Calculated properties

compound  symmetry  system  theory  remark  result  expt.
Cd7Se6Te  R3m  neutral vacancy on the selenium sublattice (V_Se) (site 1 of 6), 42-atom simulation cell  HSE06 hybrid DFT  -  computed widest gap near the Fermi level 0.779 eV; computed gap between filled and empty levels 0.779 eV  -
Ba2MgS2I2  I4/mmm  chlorine-on-iodine substitution (Cl_I), on 1 of 18 sublattice sites  r²SCAN0  -  computed widest gap near the Fermi level 4.288 eV; computed gap between filled and empty levels 4.288 eV  -
Sc2S2BrI  Pmm2  Se substituting for Br, 1 in 4  r²SCAN+D3(BJ)  -  computed widest gap near the Fermi level 1.337 eV; computed gap between filled and empty levels 0.396 eV  -
Nb2Tl5S4Cl9  Immm  -  HSE06 hybrid DFT  -  computed widest gap near the Fermi level 2.540 eV; computed gap between filled and empty levels 2.540 eV  -
Pb3SnS4  Pmn21  neutral Pb vacancy (site 1 of 2), 32-atom cell  evGW0@r²SCAN  -  computed widest gap near the Fermi level 0.524 eV; computed gap between filled and empty levels 0.524 eV  -
zinc-blende GaSb  F-43m  Ta substituting for Ga, 6.25% Ta  PBE0  doubtful: differences from other cells or methods may come from unequal k-meshes, smearings or other settings  computed widest gap near the Fermi level 1.411 eV; computed gap between filled and empty levels 1.411 eV  undoped GaSb (F-43m): band gap = 0.67 eV (direct)
BiSbSeTe2  -  neutral Sb vacancy (site 3 of 3) in a sheet, 30-atom cell  HSE06 hybrid DFT  -  computed widest gap near the Fermi level 1.109 eV; computed gap between filled and empty levels 0.000 eV  -
Rb6AlSb3  P21/m  -  DD-r²SCANH  -  computed widest gap near the Fermi level 1.364 eV; computed gap between filled and empty levels 1.364 eV  -
wurtzite indium phosphide  -  sodium-on-indium substitution (Na_In), on 1 of 18 sublattice sites  HSE06 hybrid DFT  doubtful: the k-mesh, or the interpolation on it, may be too coarse  computed widest gap near the Fermi level 0.990 eV; net spin moment of the cell 2 μB; largest spin moment on one atom 0.180 μB  InP (P63mc): band gap = 1.42 eV (nanostructure, 300 K, photoluminescence)
Se2S  P1  neutral Se vacancy (site 2 of 4), 36-atom cell  DD-r²SCANH  -  computed widest gap near the Fermi level 2.323 eV; computed gap between filled and empty levels 2.323 eV  -
W4STe7  Pm  selenium-on-tellurium substitution (Se_Te) (site 6 of 7), on 1 of 14 sublattice sites  r²SCAN+rVV10  -  computed widest gap near the Fermi level 0.722 eV; computed gap between filled and empty levels 0.722 eV  -
RbIn5S8  C2/m  -  HISS+SOC  -  computed widest gap near the Fermi level 2.829 eV; computed gap between filled and empty levels 2.829 eV  -
MgCdHg2Se4  I-42m  -  DFT-LDA  -  computed widest gap near the Fermi level 0.208 eV  -
Cd4HgS4Se  Cm  -  LAK  -  computed widest gap near the Fermi level 1.088 eV; computed gap between filled and empty levels 1.088 eV  -
CuBiHfS4  Imma  neutral vacancy on the hafnium sublattice (V_Hf), 28-atom simulation cell  WC  -  computed widest gap near the Fermi level 0.543 eV; computed gap between filled and empty levels 0.000 eV  -
Fr2RbGaF6  Fm-3m  -  TASK  -  computed widest gap near the Fermi level 9.183 eV; computed gap between filled and empty levels 9.183 eV  -
magnesium germanium nitride  I-42d  -  revTPSS  -  computed widest gap near the Fermi level 2.603 eV; computed gap between filled and empty levels 2.603 eV  MgGeN2 (Pna21): band gap = 4.28 eV (film, optical transmittance)
Zn4Se3Te  Pmm2  neutral vacancy on the tellurium sublattice (V_Te), 32-atom simulation cell  HSE06+D3(BJ)  -  computed widest gap near the Fermi level 2.413 eV; computed gap between filled and empty levels 2.413 eV  -
MgCd4S2Se3  Cm  neutral vacancy on the sulfur sublattice (V_S) (next to 4 Cd), 30-atom simulation cell  r2SCAN meta-GGA  -  computed widest gap near the Fermi level 1.562 eV; computed gap between filled and empty levels 1.562 eV  -
Ga2B3N5  Cm  neutral N vacancy (site 2 of 5), 30-atom cell  GW (G0W0@r²SCAN)  -  computed widest gap near the Fermi level 1.405 eV; computed gap between filled and empty levels 1.178 eV  -
CdSiP2  I-42d  -  vdW-DF3-opt2  -  computed widest gap near the Fermi level 1.309 eV; computed gap between filled and empty levels 1.309 eV  band gap = 2.2 eV (chalcopyrite, 0 K)
Hg3Zn2Se5  Cm  bismuth-on-mercury substitution (Bi_Hg) (site 2 of 3), on 1 of 9 sublattice sites  HSE06 hybrid DFT  -  computed widest gap near the Fermi level 0.445 eV; computed gap between filled and empty levels 0.000 eV  -
Ba2LaTaO6  R-3  magnesium-on-barium substitution (Mg_Ba), on 1 of 6 sublattice sites  GGA-PBEsol  -  computed widest gap near the Fermi level 3.578 eV; computed gap between filled and empty levels 3.578 eV  -
InAl3P2Sb2  R3m  Bi substituting for Sb (next to 4 Al), 1 in 8  GGA-PBEsol  -  computed widest gap near the Fermi level 0.322 eV; computed gap between filled and empty levels 0.322 eV  -
CuGaSi2O6  R3  -  HSE06 hybrid DFT  doubtful  computed widest gap near the Fermi level 2.435 eV  -
barium fluorosilicate  Fm-3m  neutral barium self-interstitial (Ba_i), 32-atom simulation cell  TPSSh  -  computed widest gap near the Fermi level 7.180 eV; computed gap between filled and empty levels 1.328 eV  -
MgCdHg2Te4  P-42m  zinc-on-cadmium substitution (Zn_Cd), on 1 of 4 sublattice sites  r²SCAN0  -  computed widest gap near the Fermi level 1.867 eV; computed gap between filled and empty levels 1.867 eV  -
Ga5Al3N8  R3m  oxygen-on-nitrogen substitution (O_N) (site 3 of 8), 4.17% O doping  HSE06 hybrid DFT  doubtful: the moment doesn't fit the electron count, so bands are partly filled on this k-mesh  computed widest gap near the Fermi level 2.595 eV; computed gap between filled and empty levels 0.000 eV; net spin moment of the cell 0.556 μB; largest spin moment on one atom 0.039 μB  -
RbAg2FeV2O8  P-3  neutral iron self-interstitial (Fe_i), 42-atom simulation cell  r²SCAN+rVV10  not the ground state  computed widest gap near the Fermi level 0.641 eV; computed gap between filled and empty levels 0.077 eV  -
HfP2S6  Fdd2  -  RS-DDH  -  computed widest gap near the Fermi level 3.858 eV; computed gap between filled and empty levels 3.858 eV  -
Mg2NiO3  P-3m1  neutral vacancy on the magnesium sublattice (V_Mg), 54-atom simulation cell  BEEF-vdW  -  computed widest gap near the Fermi level 0.812 eV; computed gap between filled and empty levels 0.040 eV  -
cubic dicalcium stannide  Fm-3m  silicon-on-tin substitution (Si_Sn), on 1 of 8 sublattice sites  r²SCAN0  -  computed widest gap near the Fermi level 1.721 eV; computed gap between filled and empty levels 1.721 eV  undoped Ca2Sn (Pnma): band gap = 0.9 eV (298 K)